Simulation summary

When MoPt₂Co in P4/mmm is calculated with PBEsol (remark: doubtful: differences from other cells or methods may come from unequal k-meshes, smearings or other settings; without LO-TO splitting), the highest zone-center phonon is 257 cm⁻¹.
When Ni₄Ge in P1̄ is calculated with PBEsol (remark: without LO-TO splitting), the highest zone-center phonon is 299 cm⁻¹.
When NbMoCo₆ in P4/mmm is calculated with MACE-MPA-0 (machine-learned potential) (remark: without LO-TO splitting), the highest zone-center phonon is 212 cm⁻¹.
We ran PBEsol on In₃AlSbN₃ in Pmm2 (remark: without LO-TO splitting) and found that its highest zone-center phonon is 562 cm⁻¹.
When dimercury difluoride in I4/mmm (at 1 GPa) is calculated with vdW-DF-cx (remark: without LO-TO splitting), the highest zone-center phonon is 314 cm⁻¹.
When Pt₂Ge in P6₃/mmc is calculated with HSE06 (remark: without LO-TO splitting), the highest zone-center phonon is 257 cm⁻¹.
When cesium bismuth double molybdate in P3̄ is calculated with r2SCAN (remark: without LO-TO splitting), the highest zone-center phonon is 960 cm⁻¹.
When SrHgSn in P6₃mc (uniaxial strain ∥ [0001]: -1%) is calculated with HSE06 (remark: without LO-TO splitting), the highest zone-center phonon is 141 cm⁻¹.
When Al3GaO4 in P1 (-1.2% uniaxial strain along [001]) is calculated with r2SCAN (remark: without LO-TO splitting), the highest zone-center phonon is 763 cm⁻¹.
When NaBaLaBr6 in P3 is calculated with HSE06 (remark: without LO-TO splitting), the highest zone-center phonon is 140 cm⁻¹.
We ran BEEF-vdW on elemental nitrogen in P6₃/mmc (uniaxial strain ∥ [112̄0]: +1.5%) (remark: without LO-TO splitting) and found that its highest zone-center phonon is 2429 cm⁻¹. In experiments on unstrained N2 (Pa-3), the highest zone-centre phonon is 2328 cm⁻¹ (Raman).
We ran GAM on magnesium indium selenide in I4̄2m (remark: without LO-TO splitting) and found that its highest zone-center phonon is 250 cm⁻¹.
We ran r2SCAN on Sr₂Pd₂Ag in Immm (remark: without LO-TO splitting) and found that its highest zone-center phonon is 158 cm⁻¹.
We ran r2SCAN+rVV10 on In₂Sn₂S₅ in C2/m (remark: without LO-TO splitting) and found that its highest zone-center phonon is 340 cm⁻¹.
When CaZn2AlSi in Imm2 is calculated with PBEsol (remark: without LO-TO splitting), the highest zone-center phonon is 372 cm⁻¹.
We ran r2SCAN on Na2MoOBr5 in I4mm (remark: not the ground state; doubtful: it relaxed to a cell whose proportions differ from the given one's by over 8%; without LO-TO splitting) and found that its highest zone-center phonon is 988 cm⁻¹.
We ran r2SCAN+rVV10 on Sr₅P₈ in C2/m (remark: without LO-TO splitting) and found that its highest zone-center phonon is 444 cm⁻¹.
We ran HSE06 on TaMo₄ in I4/m ((001)-plane biaxial strain: +3.6%, cell clamped out of plane) (remark: without LO-TO splitting) and found that its highest zone-center phonon is 237 cm⁻¹.
We ran HSE06 on R-diniobium pentoxide (uniaxial strain ∥ [001]: -3%) (remark: without LO-TO splitting) and found that its highest zone-center phonon is 830 cm⁻¹. As measured, unstrained Nb2O5 (N, C2/m) has a highest zone-centre phonon of 995 cm⁻¹ (298 K).
When WP₂O₇ in Pa3̄ is calculated with r2SCAN+U (remark: has imaginary modes; without LO-TO splitting), the highest zone-center phonon is 1308 cm⁻¹.
We ran r2SCAN on TaVNi₆ in Cmmm (remark: without LO-TO splitting) and found that its highest zone-center phonon is 284 cm⁻¹.
When Be₂ZnSe₂Te in I4̄m2 is calculated with PBEsol (remark: without LO-TO splitting), the highest zone-center phonon is 544 cm⁻¹.
When Li₆PO₅I in F4̄3m is calculated with SOGGA (remark: without LO-TO splitting), the highest zone-center phonon is 996 cm⁻¹.
When Mg₄ScAg in P4/mmm is calculated with MACE-MPA-0 (machine-learned potential) (remark: without LO-TO splitting), the highest zone-center phonon is 221 cm⁻¹.